First-principles data

Compound, Space group, System, Functional, Remark, Result, lab value
tetragonal Bi1 Ga2 La5, #140, -, DFT (r2SCAN), -, "electrons per atom (filled shells, La 5d) 2.1; band centre from the Fermi level (filled shells, La 5d) -1.49 eV; electrons per atom (filled shells, La 4f) 0.1; band centre from the Fermi level (filled shells, La 4f) -0.99 eV; electrons per atom (filled shells, Ga 4s) 1.2; band centre from the Fermi level (filled shells, Ga 4s) -5.77 eV", -
tetragonal Pd1 Ru1 Y2, #123, -, DFT (r2SCAN), -, plasma energy 3.7 eV; root mean square Fermi speed 0.53 ×10⁶ m/s; coupling weighted logarithmic mean phonon energy 15 meV; coupling weighted root mean square phonon energy 18 meV; lambda times mean square phonon energy 46 meV²; phonon energy below which half of lambda lies 17 meV, -
tetragonal Ba1 La2 O5 Pd1, #127, "nitrogen replacing oxygen, 8k position, fractional coordinates 0.36, 0.86, 0.24", r2SCAN with HSE06 band edges, -, zero phonon line (electron capture at charge 0) 2.43 eV; relaxation energy (electron capture at charge 0) 0.75 eV; mean phonon energy (electron capture at charge 0) 51 meV; lower bound on the Huang Rhys factor (electron capture at charge 0) 14.8; emission peak if radiative (electron capture at charge 0) 1.68 eV, -
monoclinic Cs1 Pd1 Te1, #12, -, r2SCAN+rVV10, -, highest phonon frequency 233 cm-1; mean phonon frequency 90 cm-1; Debye temperature of the mean phonon frequency 172 K; widest phonon gap 27 cm-1; zero point energy 16.7 meV/atom; isochoric specific heat at 298 K 0.200 J/(g K), -
trigonal Se3 Sn1 Te3 Ti2, #156, -, r2SCAN-L, -, density of states within about 0.2 eV of the Fermi level 0.411 states/eV per atom, -
orthorhombic Ba2 Mo1 O5, #33, "neutral vacant oxygen site, under O-rich growth conditions, 4a site at x = 0.01, y = 0.0, z = 0.72", DFT (r2SCAN), -, unrelaxed formation energy 5.40 eV; change of net moment 0.0 μB, -
cubic Cr4 Cu1 Rh1 Se8, #216, -, hybrid DFT (HSE06), -, calculated gap of one spin 0.76 eV, -
alpha-Mn2GeO4, -, temp. 300 K, r2SCAN+U, -, median free path (heat carriers) 26 nm; median speed (heat carriers) 3.0 km/s; median lifetime (heat carriers) 7.3 ps, -
MgPd5Ag4, P4/mmm, -, DFT (r2SCAN), -, states at the Fermi level 0.21 per eV per atom, -
Sr2Mg3Zn6, Cmmm, -, DFT (r2SCAN), -, absorption of a small sphere in water (400 to 700 nm) 23 μm²/μm³; absorption of a small sphere in water (700 to 1350 nm) 3.9 μm²/μm³, -
monoclinic Al6 Mg9 Na8 P16 Si1, #8, -, hybrid DFT (HSE06), -, calculated least direct gap 2.67 eV, -
orthorhombic Cu3 In4 N5 Sr8, #71, "neutral vacant indium site, Wyckoff position 4g (0, 0.35, 0), In-rich limit", DFT (r2SCAN), -, formation energy 0.6 eV, -
VNi6Pt2, C2/m, -, DFT (r2SCAN), -, net magnetic moment 0.4 μB per atom, -
orthorhombic OsP2(101) covered by cubic TiN(100), -, -, r2SCAN+rVV10, this method failed a lab check: work of separation, work of separation 1.79 J/m², -
γ-Ge3N4, Fd-3m, -2.4% biaxial strain in the (110) plane, r2SCAN50, -, onset of strong absorption (10 per μm) 7.826 eV; reflectance at 589 nm 12.97 %; refractive index at 589 nm 2.125; extinction coefficient at 589 nm 0.000; refractive index at 193 nm 2.412; extinction coefficient at 193 nm 0.003, unstrained Ge3N4 (Fd-3m): refractive index = 2.4 (Brillouin scattering combined with laser ultrasonics)
trigonal Bi1 Ca1 Mg2 P1, #156, -, r2SCAN and r2SCAN+rVV10, signs depend on the cell's orientation, electrons' part of the Pockels coefficient (r33) 1.93 pm/V; electrons' part of the Pockels coefficient (r51) 0.90 pm/V; electrons' part of the Pockels coefficient (r22) -0.84 pm/V; electrons' part of the Pockels coefficient (r13) 0.92 pm/V, -
orthorhombic C1 Na1 Np1 O5, #31, -, r2SCAN shifted to the HSE06 gap, -, refractive index at long wavelengths 1.67; electronic permittivity 2.80; refractive index at 589 nm 1.69; birefringence at long wavelengths 0.163; birefringence at 589 nm 0.169; Abbe number 57, -
Cs2Ag3CeF12, C2, -, r2SCAN shifted to the HSE06 gap, -, calculated onset above band gap 0.09 eV; onset of direct absorption at 10 per μm 2.67 eV; direct absorption at 589 nm 0.00 per μm; efficiency of an ideal solar cell 0.5 μm thick by direct absorption 9.2 %, -
monoclinic N2 O3 Zr3, #8, "nitrogen antisite on the oxygen site, at (0.55, 0, 0.01), Wyckoff 2a", r2SCAN with HSE06 band edges, further charges may be stable, unpaired electrons (charge 0) 1; unpaired electrons (charge -1) 0.00, -
orthorhombic Ba2 F2 Se1, #70, -, r2SCAN+rVV10, -, "electrons per atom (filled shells, Ba 5p) 6.0; band centre from the valence band top (filled shells, Ba 5p) -12.08 eV; electrons per atom (filled shells, Se 4p) 5.4; band centre from the valence band top (filled shells, Se 4p) -0.66 eV; electrons per atom (filled shells, F 2p) 5.7; band centre from the valence band top (filled shells, F 2p) -4.74 eV", -
amorphous Ge50Se24Te17S9, -, -, r2SCAN+rVV10, a learned potential made the glass, harmonic heat capacity (500 K) 0.307 J/(g K); harmonic heat capacity (600 K) 0.308 J/(g K), -
orthorhombic Co1 Fe1 Mg1 O4, #74, -, hybrid DFT (HSE06), -, calculated band gap 3.3 eV, -
Cu2CdSiS4, I-42m, "(001) surface, ending in half a plane of Cu over 2 S, from the bulk band edges", DFT (r2SCAN), -, surface electron affinity 3.6 eV, -
monoclinic Mn1 Mo1 O6 Sr2, #15, -, r2SCAN+U, -, Curie Weiss temperature -95 K, -